crystal & space group & case & functional & remark & result & measured \\
\hline
La-Ag-In compound La$_{5}$Ag$_{2}$In & No. 140 & - & DFT-r2SCAN & - & lattice parameter a 8.586 angstrom; c-axis lattice parameter 13.62 angstrom & - \\
MgCu4Sn-type MgLaNi$_{4}$ & - & - & DFT-r2SCAN & - & lattice parameter a 7.073 angstrom & a = 7.179 Å (MgCu4Sn type) \\
NbMo$_{2}$Se$_{4}$Te$_{2}$ & No. 156 & - & rev-vdW-DF2 & - & lattice parameter a 3.380 angstrom; c-axis lattice parameter 20.98 angstrom; crystallographic density D$_{x}$ 6.846 g/cm3; average nearest-neighbor distance 2.635 angstrom & - \\
Hf3Zr2C3N2 & Cm & P substituting for C (site 3 of 3), 1 in 9 & DFT-r2SCAN & - & lattice parameter a 5.717 angstrom; b 3.301 angstrom; c-axis lattice parameter 13.59 angstrom; doped-site bond distance d$_{avg}$, averaged over the 6 nearest neighbours 2.478 angstrom; volumetric strain based on volume per atom 2.737 % & - \\
Mg4MnSTe4 & I-4 & - & DFT-r2SCAN & - & lattice parameter a 9.902 angstrom; c-axis lattice parameter 6.278 angstrom; crystallographic density D$_{x}$ 3.748 g/cm3; average nearest-neighbor distance 2.606 angstrom & - \\
calcium rhodium cobalt phosphide (CaRhCoP$_{2}$) & No. 119 & pressurized to 16 GPa & DFT-r2SCAN & - & lattice parameter a 3.824 angstrom; c-axis lattice parameter 9.259 angstrom; crystallographic density D$_{x}$ 6.473 g/cm3; average nearest-neighbor distance 2.369 angstrom; shortest bond length from Co to its first coordination sphere 2.266 angstrom; longest Co–X distance (X = first-shell neighbor) 2.266 angstrom & - \\
Cd4Hg2SeTe5 & Cm & at 3 GPa & DFT-HSE06 & - & lattice parameter a 16.66 angstrom; b 4.497 angstrom; c-axis lattice parameter 10.72 angstrom; crystallographic density D$_{x}$ 6.736 g/cm3; average nearest-neighbor distance 2.727 angstrom; shortest bond length from Cd to its first coordination sphere 2.620 angstrom & - \\
lithium hydride (LiH) & No. 160 & ε$_{biax}$ = -3% in the (0001) plane & DFT-r2SCAN & - & lattice parameter a 2.704 angstrom; c-axis lattice parameter 14.54 angstrom; crystallographic density D$_{x}$ 0.860 g/cm3; average nearest-neighbor distance 1.957 angstrom; shortest bond length from Li to its first coordination sphere 1.948 angstrom; longest Li–X distance (X = first-shell neighbor) 2.025 angstrom & unstrained LiH (Fm-3m): density = 0.78 g/cm³ (288 to 293 K) \\
ordered Sn$_{0.3125}$Ge$_{0.6875}$ & No. 6 & In-for-Sn substitution (site 5 of 5), substituted fraction x = 1/10 & DFT-r2SCAN & - & lattice parameter a 7.308 angstrom; b 4.175 angstrom; c-axis lattice parameter 13.90 angstrom; doped-site bond distance d$_{avg}$, averaged over the 4 nearest neighbours 2.708 angstrom; volumetric strain based on volume per atom -0.386 % & - \\
zinc bismuth indium sulfide (ZnBiInS$_{4}$) & No. 74 & - & DFT-r2SCAN & - & lattice parameter a 7.667 angstrom; b 7.770 angstrom; c-axis lattice parameter 10.94 angstrom; crystallographic density D$_{x}$ 5.273 g/cm3; average nearest-neighbor distance 2.476 angstrom & - \\
Mn-Pd-Au compound MnPd$_{2}$Au & No. 123 & Mg-for-Mn substitution, Mg doping level: 25% & DFT-PBEsol & - & lattice parameter a 3.962 angstrom; c-axis lattice parameter 3.832 angstrom; doped-site bond distance d$_{avg}$, averaged over the 12 nearest neighbours 2.787 angstrom; volumetric strain based on volume per atom 0.875 % & - \\
Ca$_{2}$CoSi$_{2}$O$_{7}$ & No. 113 & - & DFT-r2SCAN & - & lattice parameter a 7.816 angstrom; c-axis lattice parameter 5.002 angstrom & a = 7.826, c = 5.015 Å (diffraction) \\
Bi$_{2}$SO$_{6}$ & No. 15 & - & DFT-r2SCAN & - & lattice parameter a 14.23 angstrom; b 4.230 angstrom; c-axis lattice parameter 8.191 angstrom; crystallographic density D$_{x}$ 7.681 g/cm3; average nearest-neighbor distance 1.817 angstrom; ∠(a, c) of the conventional cell 106.7 degrees & - \\
CrSCl & P3m1 & at 6 GPa & rev-vdW-DF2 & - & lattice parameter a 3.335 angstrom; c-axis lattice parameter 5.330 angstrom; crystallographic density D$_{x}$ 3.865 g/cm3; average nearest-neighbor distance 2.337 angstrom; shortest bond length from Cr to its first coordination sphere 2.288 angstrom; longest Cr–X distance (X = first-shell neighbor) 2.433 angstrom & - \\
Ba-Ag-Cu compound Ba$_{4}$Ag$_{3}$Cu & No. 25 & - & DFT-r2SCAN & - & lattice parameter a 4.689 angstrom; b 4.828 angstrom; c-axis lattice parameter 12.55 angstrom & - \\
Mn-Fe-Co-Ni compound MnFe$_{3}$Co$_{2}$Ni$_{2}$ & No. 38 & - & DFT-PBEsol & doubtful & lattice parameter a 2.461 angstrom; b 9.851 angstrom; c-axis lattice parameter 7.013 angstrom; crystallographic density D$_{x}$ 8.942 g/cm3; average nearest-neighbor distance 2.430 angstrom; shortest bond length from Fe to its first coordination sphere 2.454 angstrom & - \\
K$_{6}$Pt$_{3}$GeC$_{17}$N$_{18}$ & No. 8 & - & DFT-HSE06 & - & lattice parameter a 15.48 angstrom; b 12.88 angstrom; c-axis lattice parameter 10.30 angstrom & - \\
Cd$_{2}$Be$_{2}$S$_{3}$Se & No. 38 & pressurized to 7.5 GPa & DFT-r2SCAN & - & lattice parameter a 3.610 angstrom; b 7.300 angstrom; c-axis lattice parameter 11.17 angstrom; crystallographic density D$_{x}$ 4.716 g/cm3; average nearest-neighbor distance 2.200 angstrom; shortest bond length from S to its first coordination sphere 2.092 angstrom & - \\
titanium cobalt germanide (Ti$_{4}$Co$_{7}$Ge$_{6}$) & No. 229 & Al-for-Ge substitution, substituted fraction x = 1/12 & DFT-r2SCAN & - & lattice parameter a 7.590 angstrom; doped-site bond distance d$_{avg}$, averaged over the 5 nearest neighbours 2.410 angstrom; volumetric strain based on volume per atom -0.010 % & - \\
Ca-Re-Rh compound Ca$_{2}$ReRh$_{3}$ & No. 166 & - & DFT-PBEsol & - & lattice parameter a 5.532 angstrom; c-axis lattice parameter 11.97 angstrom; crystallographic density D$_{x}$ 9.028 g/cm3; average nearest-neighbor distance 2.689 angstrom & - \\
Sr$_{4}$V$_{2}$O$_{4}$(Se$_{2}$O$_{5}$)(SeO$_{3}$)$_{4}$ & No. 43 & - & BLYP & it relaxed far from the starting structure & lattice parameter a 12.386 angstrom; b 26.680 angstrom; c-axis lattice parameter 13.521 angstrom & a = 12.158, b = 25.161, c = 12.859 Å (296 K, diffraction, on the paper's own axes) \\
BaMgSbH & No. 156 & - & DFT-r2SCAN & - & lattice parameter a 4.759 angstrom; c-axis lattice parameter 5.259 angstrom; crystallographic density D$_{x}$ 4.578 g/cm3; average nearest-neighbor distance 2.346 angstrom & - \\
titanium tungsten nitride (TiWN$_{2}$) & No. 156 & O-for-N substitution (next to 1 Ti and 3 W), O doping level: 6.25% & DFT-r2SCAN & - & lattice parameter a 3.070 angstrom; c-axis lattice parameter 11.72 angstrom; doped-site bond distance d$_{avg}$, averaged over the 4 nearest neighbours 2.147 angstrom; volumetric strain based on volume per atom 0.116 % & - \\
zirconium tungsten cobalt silicide (ZrWCoSi$_{2}$) & No. 119 & Nb-for-W substitution, substituted fraction x = 1/5 & DFT-PBEsol & - & lattice parameter a 3.743 angstrom; c-axis lattice parameter 10.74 angstrom; doped-site bond distance d$_{avg}$, averaged over the 8 nearest neighbours 2.561 angstrom; volumetric strain based on volume per atom 0.842 % & - \\
body-centered cubic Li & - & - & DFT-HSE06 & - & lattice parameter a 3.458 angstrom & a = 3.509 Å (cI2, 298 K) \\
Cu$_{4}$Hg$_{2}$SiGeS$_{8}$ & No. 6 & - & DFT-HSE06 & - & lattice parameter a 6.314 angstrom; b 7.682 angstrom; c-axis lattice parameter 6.558 angstrom; crystallographic density D$_{x}$ 5.286 g/cm3; average nearest-neighbor distance 2.266 angstrom; ∠(a, c) of the conventional cell 90.07 degrees & - \\
TiRuFeAl & F-43m & Cu substituting for Ru, 1 in 8 & DFT-PBEsol & - & lattice parameter a 5.902 angstrom; doped-site bond distance d$_{avg}$, averaged over the 8 nearest neighbours 2.580 angstrom; volumetric strain based on volume per atom -0.425 % & - \\
Au & - & - & revPBE & - & lattice parameter a 4.187 angstrom & a = 4.08 Å (fcc) \\
Ru-Ni-Cu compound RuNi$_{5}$Cu$_{2}$ & No. 187 & - & DFT-r2SCAN & - & lattice parameter a 2.526 angstrom; c-axis lattice parameter 16.50 angstrom; crystallographic density D$_{x}$ 9.500 g/cm3; average nearest-neighbor distance 2.477 angstrom; shortest bond length from Ni to its first coordination sphere 2.442 angstrom; longest Ni–X distance (X = first-shell neighbor) 2.527 angstrom & - \\
Ta2V3Al & R-3m & - & DFT-r2SCAN & - & lattice parameter a 4.907 angstrom; c-axis lattice parameter 13.00 angstrom; crystallographic density D$_{x}$ 9.956 g/cm3; average nearest-neighbor distance 2.620 angstrom; average nearest-neighbor distance around Ta (CN = 16) 2.989 angstrom & - \\
Hf-Ti-Ir compound Hf$_{2}$Ti$_{3}$Ir & No. 166 & - & DFT-r2SCAN & - & lattice parameter a 5.518 angstrom; c-axis lattice parameter 12.27 angstrom; crystallographic density D$_{x}$ 10.67 g/cm3; average nearest-neighbor distance 2.733 angstrom; average nearest-neighbor distance around Hf (CN = 16) 3.172 angstrom & - \\
Fe3Al4 & C2/m & Sn substituting for Al (10-fold site), 4.17% Sn & DFT-PBEsol & - & lattice parameter a 10.00 angstrom; b 7.468 angstrom; c-axis lattice parameter 7.708 angstrom; doped-site bond distance d$_{avg}$, averaged over the 10 nearest neighbours 2.749 angstrom; volumetric strain based on volume per atom 1.109 % & - \\